Simulation summary

cubic Sr3BiN (space group Pm-3m); HSE06; calculated min. direct gap 0.94 eV; calculated band gap with SOC 0.60 eV; vs measured: optical gap 0.89 eV (at an unstated temperature, by diffuse reflectance, on a powder), band gap 0.89 eV (powder, diffuse reflectance)
triclinic SrCr(PO4)2 (space group P-1); r2SCAN+U; energy above the convex hull 113 meV/atom; mass per unit volume 3.61 g/cc
hexagonal vanadium monoselenide (space group P6_3/mmc); r2SCAN and HSE06; high-frequency dielectric constant 8.22; ionic dielectric constant 1.85; refractive index n 2.87; optical anisotropy Δn 0.144; optical reflectivity at photon energies below Eg 0.233; αe 6.21 Å³ per formula unit
hcp Zn (space group P63/mmc); LDA; electronic density of states near the Fermi level (within about 0.4 eV) 0.175 states/eV per atom; direction-averaged ωp 8.273 eV; ωp (basal plane) 6.850 eV; c-axis Drude plasma frequency 10.56 eV; mean ρ0 × λ over crystal directions 11.57 10⁻¹⁶ Ω m²; (ρλ)_ab 16.07 10⁻¹⁶ Ω m²; vs measured: plasma energy 10 eV
tetragonal Ti2Ta2NbWCo2 (space group P-4m2), SL with (m, n) = (1, 1); HSE06; ΔHf 0.05 eV atom⁻¹
Ga2Al3As4Sb (space group Imm2); TASK; calculated VBM–CBM gap 1.70 eV
hexagonal nickel monosulfide (space group P6_3/m); r²SCAN; Bader partial charge averaged over Ni sites 0.55 e; Bader partial charge averaged over S sites -0.55 e
BaPdAsO6 (space group P312); r²SCAN; electronic density of states near the Fermi level (within about 0.2 eV) 0.592 states/eV per atom
orthorhombic FrTiVF6 (space group Imma); HSE06; maximum magnitude of the atomic-sphere moment μ(V) 2.25 μB; maximum magnitude of the atomic-sphere moment μ(Ti) 0.74 μB
orthorhombic Ca2MgAsP (space group Cmc2_1); r2SCAN with spin–orbit coupling; undoped electrical conductivity over relaxation time at 900 K 0.00025 ×10¹⁸ per Ω m s
cubic Cs2TlRuCl6 (space group Fm-3m); r2SCAN+rVV10; effective density of states for holes at T = 300 K 3.1e+20 cm⁻³; E(VB) − E(VB−1) in the spin channel of the valence-band maximum 0.02 eV; splitting between the highest spin-up and highest spin-down valence states 0.37 eV
orthorhombic thulium sesquisulfide (space group Pnma); r2SCAN shifted to the HSE06 gap (remark: 4f levels left out); calculated absorption onset energy minus bandgap 0.70 eV; direct optical absorption onset E_onset at 10 μm⁻¹ 2.89 eV; α at 589 nm (direct transitions only) 1.0 per μm; η_max of an ideal 0.5 μm thick solar cell (direct transitions only) 13.8 %
Al2Se3 (space group I41md); r2SCAN+rVV10; shear modulus G 18.4 GPa; Young modulus 45.7 GPa; negative ratio of transverse to axial strain 0.24; mass per unit volume 3.55 g/cc; bulk modulus under hydrostatic loading 29.0 GPa; universal elastic anisotropy index 1.4; vs measured: Al2Se3 (defect wurtzite, P63mc): density 3.91 g/cm³
FeSb4O12 (space group P1); r2SCAN+U; calculated VBM–CBM gap 0.73 eV
monoclinic Mn(H2PO4)2·2H2O (space group P2_1/c); r2SCAN+U+rVV10; specific isochoric heat capacity cv at T = 298 K 0.903 J/(g K)
tetragonal Pd3CuAl4 (space group P4/mmm); r²SCAN; reflectance at 450 nm 46 %; reflectance at 550 nm 43 %; reflectance at 633 nm 57 %; reflectance at 650 nm 62 %
Sc2Te3 (space group Immm), (001) surface, ending in half a plane of Te over Sc; r2SCAN+rVV10; isotropic part of the surface stress tensor (positive for tension) -0.2 N/m
Cd4S3Se (space group I4/mmm), +1% uniaxial strain along [100]; PBEsol; lowest zone-centre optic mode frequency (negative when imaginary) 44.13 1/cm
hexagonal BaAg5(10-10) on a monoclinic ZrO2(110) substrate; r2SCAN+rVV10; closest atomic contact across the interface 2.58 Å; interface dipole barrier -0.06 eV
orthorhombic La2RuZn (space group Amm2); r²SCAN; Bader partial charge averaged over La sites 1.15 e; Bader partial charge averaged over Ru sites -1.50 e; Bader partial charge averaged over Zn sites -0.81 e
tetragonal Sr3Ga (space group P4/mmm); HSE06; electronic density of states near the Fermi level (within about 0.2 eV) 0.604 states/eV per atom; modulus of rigidity (Hill average) 11.63 GPa; Hill-averaged Young's modulus 28.53 GPa; elastic stiffness coefficient c11 33.65 GPa; elastic stiffness coefficient c12 10.68 GPa; elastic stiffness coefficient c13 11.03 GPa
trigonal Pt2PdFe3 (space group P3m1); SevenNet-l3i5 (machine-learned potential); bulk elastic modulus 127 GPa
rhombohedral Ca3NiMnO6 (space group R-3c); r2SCAN+U; Weiss temperature θW -64 K
orthorhombic CeEuF6 (space group Amm2); r²SCAN; ΔHf -4.24 eV atom⁻¹